DFT results

When AlRhRuNb in P4mm is calculated with PET-OMat-S (machine-learned potential), the cell volume per atom is 14.9 A^3/atom.
We ran DFT-PBE on antifluorite K$_2$Te and found that its cell volume per atom is 46.8 A^3/atom. When it is measured, the volume is 45.15 Å³/atom (diffraction).
We ran PET-OMat-S (machine-learned potential) on Cd$_2$CaP$_2$ in P-3m1 and found that its cell volume per atom is 22.8 A^3/atom. Measurements on it find a volume of 22.28 Å³/atom (diffraction).
We ran DFT-r2SCAN on trigonal NaYCu₂P₂ in No. 164 and found that its cell volume per atom is 17.9 A^3/atom.
We ran DFT-r2SCAN on AgLiI$_2$ in P4/nmm and found that its cell volume per atom is 28.2 A^3/atom.
When MoK$_3$F$_6$ in Fm-3m (at 15 GPa) is calculated with DFT-PBEsol, the cell volume per atom is 14.6 A^3/atom.
We ran r²SCAN+rVV10 on GeTe$_2$ in Ibam and found that its cell volume per atom is 34.6 A^3/atom.
When W$_2$Ti in I4/mmm is calculated with EAM (force field), the cell volume per atom is 16.4 A^3/atom.
When VMoC in I-4m2 is calculated with PET-MAD-S 1.6 (machine-learned potential), the cell volume per atom is 11.9 A^3/atom.
When GaCsTeS in Immm is calculated with DFT-r2SCAN, the cell volume per atom is 37.2 A^3/atom.
When Pb2ThSi2O8 in R-3m is calculated with r²SCAN+rVV10, the cell volume per atom is 13.2 A^3/atom.
When SO$_2$ in P4$_1$2$_1$2 is calculated with r²SCAN+rVV10, the cell volume per atom is 17.2 A^3/atom. Measurements on SO2 (Aea2) find a volume of 18.45 Å³/atom (143 K, diffraction).